First-principles data

With DFT-r2SCAN, we obtain for a-Al-Cu-Fe (25 at.% Cu and 12.5 at.% Fe, balance Al) (remark: a learned potential made the glass; some cells are partly ordered) a phonon contribution to the entropy at 300 K of 3.34 k_B per atom and a phonon zero-point energy of 41.3 meV/atom.
Calculations on NiAs-type TiSb (P6₃/mmc) with r2SCAN, harmonic, at constant volume yield a harmonic heat capacity at 298 K by r2SCAN of 47.0 J/(mol K).
With DFT-r2SCAN, we obtain for PbSiS₄ (I-4) a lowest q = 0 optical phonon frequency ν_opt (minus sign if imaginary) of 80.97 cm-1, an average linear CTE at 300 K of 13.99 ppm/K, a macroscopic Grüneisen parameter at 300 K of 0.510, a molar heat capacity at constant pressure and 300 K of 131.34 J/(mol K) and a S(298.15 K) of 187.44 J/(mol K).
With DFT-r2SCAN, we obtain for Pt₂FeMg (P4/mmm) an E above hull of 31 meV/atom, an atomization energy per atom of 5.03 eV atom⁻¹, a N(EF) of 0.24 per eV per atom, a γ_band of 2.24 mJ/(mol K²), a crystal density of 13.18 g/cc and an energy of formation including the spin-orbit interaction of -0.573 eV atom⁻¹.
Calculations on Ta4CoFe3 (I4/mmm) with PBEsol+DMFT yield a coefficient of the T-linear term in the electronic heat capacity of 64.872 mJ/(mol K²).
With r2SCAN+rVV10, we obtain for PuCe₃Na₃S₈ (R-3m) an E above hull of 29 meV/atom, an atomization energy per atom of 5.00 eV atom⁻¹, a N(EF) of 0.97 per eV per atom, a γ_band of 34.2 mJ/(mol K²) and a crystal density of 4.31 g/cc.
Calculations on RhCuBa₂O₆ (C2/m) with DFT-r2SCAN yield an E above hull of 32 meV/atom, an atomization energy per atom of 4.76 eV atom⁻¹, a N(EF) of 0.33 per eV per atom, a γ_band of 7.8 mJ/(mol K²) and a crystal density of 6.66 g/cc.
With DFT-r2SCAN, we obtain for ilmenite-type TiZnO₃ (R-3) a vibrational contribution to the entropy at 50 K of 4.5 J/(mol K), a vibrational contribution to the entropy at 100 K of 19.5 J/(mol K), a vibrational contribution to the entropy at 200 K of 57.5 J/(mol K), a vibrational contribution to the entropy at 298 K of 92.0 J/(mol K), a vibrational contribution to the entropy at 600 K of 166.5 J/(mol K) and a vibrational contribution to the entropy at 1000 K of 227.5 J/(mol K). Experimentally, it has a standard entropy of 95 J/(mol K) (298 K).
With DFT-r2SCAN, we obtain for Ag₃La₆N (P2₁/c) an E above hull of 76 meV/atom, an atomization energy per atom of 4.11 eV atom⁻¹, a N(EF) of 0.86 per eV per atom, a γ_band of 20.2 mJ/(mol K²) and a crystal density of 6.61 g/cc.
Calculations on Li3NbO4 (P2/c) with DFT-r2SCAN yield a heat capacity at 50 K and constant volume of 11.2 J/(mol K), a heat capacity at 100 K and constant volume of 48.0 J/(mol K), a heat capacity at 200 K and constant volume of 116.0 J/(mol K), a heat capacity at 298 K and constant volume of 150.4 J/(mol K), a heat capacity at 600 K and constant volume of 184.0 J/(mol K) and a heat capacity at 1000 K and constant volume of 193.6 J/(mol K).
With r2SCAN+rVV10, we obtain for Bi₃Th₅ (P6₃/mcm) an E above hull of 78 meV/atom, an atomization energy per atom of 5.45 eV atom⁻¹, a N(EF) of 1.20 per eV per atom, a γ_band of 22.64 mJ/(mol K²), a crystal density of 11.68 g/cc and an energy of formation including the spin-orbit interaction of -0.512 eV atom⁻¹.
With PBEsol+DMFT, we obtain for Ni2Al3 (I4/mmm) a coefficient of the T-linear term in the electronic heat capacity of 3.145 mJ/(mol K²).
With DFT-r2SCAN, we obtain for Mn₉Ta₂Hf (R-3m) an E above hull of 79 meV/atom, an atomization energy per atom of 4.29 eV atom⁻¹, a N(EF) of 0.65 per eV per atom, a γ_band of 18.4 mJ/(mol K²), a crystal density of 9.90 g/cc and an energy of formation including the spin-orbit interaction of -0.015 eV atom⁻¹.
With PBEsol+DMFT, we obtain for CoTi₂ (I4/mmm) a coefficient of the T-linear term in the electronic heat capacity of 8.712 mJ/(mol K²). In the lab, CoTi2 (Fd-3m) shows a Sommerfeld coefficient of 5.85 mJ/(mol K²) (by heat capacity, on a single crystal).
Calculations on M-TaDyO₄ with DFT-r2SCAN yield a heat capacity at 50 K and constant volume of 19.8 J/(mol K), a heat capacity at 100 K and constant volume of 49.8 J/(mol K), a heat capacity at 200 K and constant volume of 90.6 J/(mol K), a heat capacity at 298 K and constant volume of 113.4 J/(mol K), a heat capacity at 600 K and constant volume of 138.0 J/(mol K) and a heat capacity at 1000 K and constant volume of 145.2 J/(mol K).
With r2SCAN+rVV10, we obtain for non-crystalline Ge₀.₄₉S₀.₃₆Sb₀.₁₅ (remark: a learned potential made the glass) a phonon contribution to the entropy at 300 K of 4.25 k_B per atom and a phonon zero-point energy of 32.7 meV/atom.
With PET-OMAD-S (machine-learned potential), we obtain for PtPdS₂ (I4₁22) an average linear CTE at 300 K of 8.951 ppm/K, a macroscopic Grüneisen parameter at 300 K of 1.437, a molar heat capacity at constant pressure and 300 K of 88.64 J/(mol K) and a S(298.15 K) of 117.44 J/(mol K).
With DFT-r2SCAN, we obtain for Ga₃Au₈Ca₃ (C2/m) an E above hull of 10 meV/atom, an atomization energy per atom of 3.63 eV atom⁻¹, a N(EF) of 0.34 per eV per atom, a γ_band of 11.3 mJ/(mol K²), a crystal density of 11.26 g/cc and an energy of formation including the spin-orbit interaction of -0.633 eV atom⁻¹.
Calculations on NiMg₃O₄ (Cmmm) with r2SCAN+U yield a vibrational contribution to the entropy at 50 K of 1.6 J/(mol K), a vibrational contribution to the entropy at 100 K of 13.6 J/(mol K), a vibrational contribution to the entropy at 200 K of 64.8 J/(mol K), a vibrational contribution to the entropy at 298 K of 116.8 J/(mol K), a vibrational contribution to the entropy at 600 K of 236.0 J/(mol K) and a vibrational contribution to the entropy at 1000 K of 333.6 J/(mol K).
Calculations on CrB-type SrGe with DFT-r2SCAN yield an E above hull of 0.0 meV/atom, an atomization energy per atom of 3.56 eV atom⁻¹, a N(EF) of 0.26 per eV per atom, a γ_band of 1.24 mJ/(mol K²) and a crystal density of 4.62 g/cc.
Calculations on CaAuGa2 (Cmcm) with DFT-r2SCAN yield an E above hull of 8 meV/atom, an atomization energy per atom of 3.43 eV atom⁻¹, a N(EF) of 0.27 per eV per atom, a γ_band of 2.56 mJ/(mol K²), a crystal density of 8.00 g/cc and an energy of formation including the spin-orbit interaction of -0.650 eV atom⁻¹.
Calculations on MnNiZn2 (Fm-3m) with DFT-r2SCAN yield an E above hull of 24 meV/atom, an atomization energy per atom of 2.89 eV atom⁻¹, a N(EF) of 0.36 per eV per atom, a γ_band of 3.40 mJ/(mol K²) and a crystal density of 8.00 g/cc.
Calculations on AuAl with Pd on 1 of 12 Au sites with DFT-r2SCAN yield a relative volume of formation of 2.79 %, a formation energy (E_form) of -0.443 eV/atom and a decomposition energy (compound minus competing phases) of 0.0057 eV/atom.
With DFT-r2SCAN, we obtain for Ce5Si3 (P63/mcm) an E above hull of 30 meV/atom, an atomization energy per atom of 4.84 eV atom⁻¹, a N(EF) of 1.13 per eV per atom, a γ_band of 21.36 mJ/(mol K²) and a crystal density of 5.95 g/cc. As measured, Ce5Si3 (Cr5B3 type, I4/mcm) has a Sommerfeld coefficient of 1248 mJ/(mol K²) (low-temperature value, magnetically ordered state, zero field). As measured, Ce5Si3 (I4/mcm) has a density of 6.079 g/cm³ (X-ray).
With r2SCAN+rVV10, we obtain for La2PI2 (P-3m1) an E above hull of 0.0 meV/atom, an atomization energy per atom of 4.81 eV atom⁻¹, a N(EF) of 0.35 per eV per atom, a γ_band of 4.20 mJ/(mol K²), a crystal density of 5.29 g/cc and an energy of formation including the spin-orbit interaction of -1.819 eV atom⁻¹.
With DFT-r2SCAN, we obtain for Ti3NiPd3 (C2/m) an E above hull of 91 meV/atom, an atomization energy per atom of 4.89 eV atom⁻¹, a N(EF) of 0.78 per eV per atom, a γ_band of 12.81 mJ/(mol K²) and a crystal density of 8.24 g/cc.
With DFT-r2SCAN, we obtain for Cu₃Ra₂O₄Cl₂ (I4/mmm) an E above hull of 5 meV/atom, an atomization energy per atom of 4.32 eV atom⁻¹, a N(EF) of 0.14 per eV per atom, a γ_band of 3.6 mJ/(mol K²), a crystal density of 5.63 g/cc and an energy of formation including the spin-orbit interaction of -1.718 eV atom⁻¹.
With DFT-r2SCAN, we obtain for AuSbAs (P2₁3) an E above hull of 27 meV/atom, an atomization energy per atom of 2.97 eV atom⁻¹, a N(EF) of 0.47 per eV per atom, a γ_band of 3.33 mJ/(mol K²), a crystal density of 9.55 g/cc and an energy of formation including the spin-orbit interaction of -0.039 eV atom⁻¹.
Calculations on Pt₂Sc₇Se₂ (Imm2) with DFT-r2SCAN yield an E above hull of 0.0 meV/atom, an atomization energy per atom of 5.30 eV atom⁻¹, a N(EF) of 0.72 per eV per atom, a γ_band of 18.7 mJ/(mol K²), a crystal density of 6.30 g/cc and an energy of formation including the spin-orbit interaction of -1.244 eV atom⁻¹.
Calculations on HgGe₃Si₄As₂ (P-3m1) with self-consistent phonons (a learned potential corrected by r2SCAN+rVV10, on DFT's structure as the potential relaxed it when warm) yield a vibrational entropy at 300 K by SCPH in a potential corrected to r2SCAN of 318 J/(mol K), a F_vib(300 K, SCPH, r2SCAN-corrected MLIP) of -12.4 meV/atom, a mean atomic volume at 300 K by SCPH with an r²SCAN-corrected machine-learned force field of 23.48 Å³ per atom and an anharmonicity measure σ at 300 K from SCPH with an r2SCAN+rVV10-corrected potential of 0.18.
Calculations on GaTi₆Sb₂ (P-62m) with DFT-r2SCAN yield an E above hull of 16 meV/atom, an atomization energy per atom of 4.54 eV atom⁻¹, a N(EF) of 0.47 per eV per atom, a γ_band of 9.90 mJ/(mol K²), a crystal density of 6.13 g/cc and an energy of formation including the spin-orbit interaction of -0.532 eV atom⁻¹.
With DFT-r2SCAN, we obtain for Fe₂La₃Si₂N₃ (I4/mmm) an E above hull of 0.0 meV/atom, an atomization energy per atom of 5.61 eV atom⁻¹, a N(EF) of 0.24 per eV per atom, a γ_band of 5.7 mJ/(mol K²) and a crystal density of 6.42 g/cc.